Computed values

[BLYP] monoclinic BaN6 (P2_1/m): length of lattice vector a = 5.590 Å, lattice parameter b = 4.475 Å, lattice parameter c = 9.971 Å, crystallographic angle β = 98.94 degrees; vs measured: a = 5.448, b = 4.399, c = 9.613 Å (single crystal, single-crystal X-ray diffraction, on the paper's own axes)